Simulation summary

rhombohedral Sr4NiO6 (space group #167); r2SCAN+U; Bader partial charge averaged over Sr sites: 1.56 e; Bader partial charge averaged over Ni sites: 1.43 e; Bader partial charge averaged over O sites: -1.28 e
orthorhombic BaNi2Si (space group #59); DFT (r2SCAN); cell parameter a: 4.029 angstrom; unit cell dimension b: 6.495 angstrom; c lattice constant: 6.041 angstrom; volumetric mass density: 5.941 g cm⁻³; ⟨dNN⟩: 2.528 angstrom; minimum atomic pair distance r_min: 2.338 angstrom; vs experiment: a = 4.068, b = 6.58, c = 5.976 Å (X-ray diffraction, on the paper's own axes)
tetragonal BaGe2P2 (space group #105), conduction electrons; HSE06 + spin-orbit coupling; maximum PF/τ at 300 K: 13 ×10¹⁰ W/(m K² s); maximum PF/τ at 600 K: 30 ×10¹⁰ W/(m K² s); maximum PF/τ at 900 K: 42 ×10¹⁰ W/(m K² s)
hexagonal BaPtS3 (space group #194); r2SCAN + spin-orbit coupling; spin splitting ΔEVB: 0.00 meV; valence-band spin-splitting coefficient α: 0.00 eV Å; spin-splitting energy ΔE (CB): 0.00 meV; CB spin-splitting coefficient α: 0.00 eV Å
La2O2Se (space group P-3m1), Se vacancy; r2SCAN with HSE06 band edges; ZPL position for hole capture by a center of charge +1: 1.77 eV; reorganisation energy λ for hole capture by a centre of charge +1: 0.54 eV; avg. phonon energy (h⁺ capture at q = +1): 33 meV; HR factor S, lower limit (h⁺ capture, charge state +1): 16.3; classical hole capture barrier (q = +1): 0.70 eV; photoluminescence peak energy for radiative recombination of a valence-band hole with the defect in charge state +1: 1.23 eV
VRhIrPt (space group Pmmm); DFT (r2SCAN); magnitude of ms(V) with SOC: 0.94 μ_B; magnitude of ms(Rh) with SOC: 0.16 μ_B; magnitude of ms(Ir) with SOC: 0.20 μ_B; net spin magnetic moment including spin–orbit interaction: 0.58 μB per formula unit
Hg5S3Te2 (space group Imm2); DFT (r2SCAN); lowest Γ-point phonon frequency excluding acoustic modes (imaginary reported as negative): 13.60 cm⁻¹
cubic Be4OsGe (space group #216); MACE-MPA-0 (machine-learned potential); heat of formation: -0.19 eV/atom
tetragonal CaZrIr2Al (space group #119); hybrid DFT (HSE06); lowest Γ-point phonon frequency excluding acoustic modes (imaginary reported as negative): 105.6 cm⁻¹
tetragonal Sr5Ga (space group #123); DFT (PBEsol); lowest Γ-point phonon frequency excluding acoustic modes (imaginary reported as negative): 35.49 cm⁻¹
ZnScGaO4 (space group R3m); DFT (r2SCAN); mean atoms-in-molecules (AIM) basin volume for Zn: 10.3 Å3; mean atoms-in-molecules (AIM) basin volume for Sc: 8.5 Å3; mean atoms-in-molecules (AIM) basin volume for Ga: 7.8 Å3; mean atoms-in-molecules (AIM) basin volume for O: 13.1 Å3
monoclinic ordered AgTe0.5S1.5 (space group #9), P substitutional on S, position 4a, x/a = 0.28, y/b = 0.13, z/c = 0.64; r2SCAN with HSE06 band edges; unpaired-spin count for q = +2: 1; unpaired-spin count for q = +1: 0.00; unpaired-spin count for q = -1: 0.00